Crystal; Symmetry; System; lab value; Functional; Remark; Result
trigonal Tl2SnSb2Se6; P-3; -; -; r2SCAN+rVV10; -; formation energy -0.4 eV per atom
cubic LiHgAs; F-43m; -; -; DFT (PBEsol); without LO-TO splitting; highest optical phonon frequency at Γ 241 cm-1
Ca2N; R-3m; -; volume = 24.02 Å³/atom (298 K, diffraction); DFT (PBEsol); -; V/N 23 A^3/atom
Li3Ga2; R-3m; -; -; isotropic Eliashberg theory in r2SCAN; -; superconducting critical temperature Tc from the isotropic Eliashberg equations 0.2 K
MgZnO2; R3m; +0.75% uniaxial strain along [11-20]; -; PET-OMat-S (machine-learned potential); -; "strain energy per atom 0.274 meV atom⁻¹; applied uniaxial stress (σ > 0 for tension) 0.950 GPa"
cubic InCrSe2; Fd-3m; -; -; r2SCAN meta-GGA; -; V/N 22 A^3/atom
Li2Sr2CTe; Pmn21; -; -; MACE-MPA-0 (machine-learned potential); doubtful: it relaxed to a cell whose proportions differ from the given one's by over 8%; "Voigt–Reuss–Hill shear modulus 16.86 GPa; Hill-averaged Young's modulus 42.69 GPa"
rock-salt LuBi; Fm-3m; -; -; r2SCAN meta-GGA; -; "ρ_calc 10.69 g cm⁻³; ΔE vs. competing phases -310 meV atom⁻¹; crystal binding energy relative to isolated atoms 4.22 eV per atom; electronic density of states at the Fermi level N(EF) 0.11 per eV per atom"
tetragonal OsRhBeSi; I4/mmm; -; -; r2SCAN meta-GGA; -; "ρ_calc 11.72 g cm⁻³; crystal binding energy relative to isolated atoms 6.09 eV per atom; electronic density of states at the Fermi level N(EF) 0.39 per eV per atom"
orthorhombic Ca2CuAlC2; Ibam; -; -; r2SCAN+rVV10; -; "ρ_calc 3.89 g cm⁻³; ΔE vs. competing phases 413 meV atom⁻¹; crystal binding energy relative to isolated atoms 4.51 eV per atom"
trigonal SrPb2S3; P-3m1; -; -; r2SCAN meta-GGA; -; "ρ_calc 6.11 g cm⁻³; ΔE vs. competing phases 17 meV atom⁻¹; crystal binding energy relative to isolated atoms 3.97 eV per atom"
CoPtSi2; P21; (001) surface, 14.1 Å film; -; DFT (PBE); doubtful: it includes the strain energy of another functional's geometry; surface energy 1.0 J/m2
vacancy-ordered double perovskite Cs2TeCl6; Fm-3m; -; -; PET-MAD-S 1.6 (machine-learned potential); -; formation energy -1.6 eV per atom
skutterudite LaFe4As12; -; -; saturation moment per atom = 0.00353 μB (filled skutterudite); r2SCAN meta-GGA; -; magnetization M 0.1 Bohr magnetons per atom
IrPtSi2; P4/mmm; -; -; DFT (PBEsol); -; "density of states N(E) averaged over approximately EF ± 0.2 eV 0.648 states/eV per atom; mean carrier speed at the Fermi energy 5.707 10⁵ m/s; orientationally averaged unscreened plasma frequency 7.525 eV; ħω_p,ab 6.923 eV; ωp ∥ c 8.602 eV; ρ0λ averaged over transport directions 6.649 10⁻¹⁶ Ω m²"
hexagonal SrAgBi; P6_3mc; -; SrAgBi (P63/mmc): volume = 29.10 Å³/atom (diffraction); DFT (PBE); -; V/N 30 A^3/atom
monoclinic K2Cd2O3; P2_1/c; -; -; HSE06 hybrid DFT; -; calculated bandgap 1.9 eV
cubic K2RhInH6; Fm-3m; -; -; HSE06 hybrid DFT; -; V/N 14 A^3/atom
monoclinic RbSbBr2F2; P2_1/m; -; -; r2SCAN meta-GGA; -; "ρ_calc 3.98 g cm⁻³; ΔE vs. competing phases 40 meV atom⁻¹; crystal binding energy relative to isolated atoms 3.21 eV per atom"
hexagonal LiMgIn; P6_3/mmc; -; -; DFT (PBEsol); -; formation energy -0.2 eV per atom
Fe2RuSi; F-43m; -; -; r2SCAN meta-GGA; -; "ρ_calc 8.36 g cm⁻³; ΔE vs. competing phases 26 meV atom⁻¹; crystal binding energy relative to isolated atoms 5.39 eV per atom; electronic density of states at the Fermi level N(EF) 0.47 per eV per atom"
orthorhombic RbAuTe; Cmcm; -; -; DFT (PBE); -; "ρ_calc 5.47 g cm⁻³; ΔE vs. competing phases 12 meV atom⁻¹; crystal binding energy relative to isolated atoms 2.75 eV per atom"
tetragonal Tl2SrI4; I4/mmm; -; -; r2SCAN+rVV10; -; calculated bandgap 2.4 eV
Rh2CoSn; I4/mmm; -; -; r2SCAN meta-GGA; -; V/N 15 A^3/atom